Calculated properties

B27 BFe; optB86b-vdW; local spin moment on Fe: 1.18 Bohr magnetons; vs experimental value: ordered moment = 1.1 μB (for Fe, 4 K, magnetisation)
ferberite (FeWO4) (P2/c); HSEsol; local spin moment on Fe: 3.41 Bohr magnetons; vs experimental value: ordered moment = 4.75 μB (for Fe, at 30 K, by neutron diffraction, on a powder)